First-principles data

Task: estimate the r2SCAN+U result for monazite-type cerium(III) phosphate (0 0 1) (outermost layer O, subsurface 2 O).
Answer: filled surface states above valence top 0.10 eV and tensile surface stress averaged over directions 1.9 N/m

Task: estimate the r2SCAN result for AlTa6C6O2 (space group P-4m2, No. 115) (remark: the crystal is unstable).
Answer: energy given off on taking up solid Cu 0.00 eV per Cu atom

Q: What does r2SCAN+rVV10 give for SnPtO4 (space group C2/m, No. 12)?
A: The hole density of states mass is 4.6 m_e, the effective density of valence states at 300 K is 2.5e+20 per cm³ and the distance to the next valence band is 0.25 eV.

Q: What does r2SCAN give for a neutral Sc vacancy defect (site 3 of 3) in Sc3YC2S2 (space group P3m1, No. 156) (32 atoms per supercell)?
A: The mean outward shift of the defect site's first shell of neighbours is 0.109 Å and the largest shift of a host atom is 0.188 Å.

Task: estimate the HSE06 result for Mn2CrV3P6O24 (space group P1, No. 1).
Answer: sizes of the largest moments within atomic spheres (Mn) 4.37 μB, sizes of the largest moments within atomic spheres (Cr) 2.41 μB and sizes of the largest moments within atomic spheres (V) 1.51 μB

Q: What does LDA give for InScY2N4 (space group Cmmm, No. 65) (+2.4% (001) biaxial strain, out-of-plane dimension fixed)?
A: The calculated band gap is 0.66 eV.

Q: What does HSE06 give for C8H20N10Ni (space group P2_1/c, No. 14)?
A: The calculated least direct gap is 4.65 eV and the calculated band gap with spin-orbit coupling is 4.62 eV.

Task: estimate the r2SCAN with HSE06 band edges result for interstitial F in lead fluoride sulfate (Pb2(SO4)F2) (space group C2/c, No. 15) (remark: further charges may be stable).
Answer: transition level above valence band (0/-1) 0.93 eV and transition level below conduction band (0/-1) 4.12 eV

Q: What does r2SCAN give for Li2MnS2 (space group Ibam)?
A: The nearest neighbours (Mn–S) is 2.38 Å and the nearest neighbours (Li–S) is 2.44 Å.

Task: estimate the r2SCAN result for HgBa5 (space group C2/m, No. 12).
Answer: volume 55.7 Å³/atom

Q: What does r2SCAN give for UCrLi2S4 (space group P2/m, No. 10)?
A: The site moments (Cr) is 3.38 μB and the site moments (U) is 2.04 μB.

Q: What does r2SCAN+rVV10 give for Sb4O5Cl2 (space group P21/c)?
A: The volume is 19.4 Å³/atom.
In experiments on it, the volume is 19.51 Å³/atom (293 K, diffraction).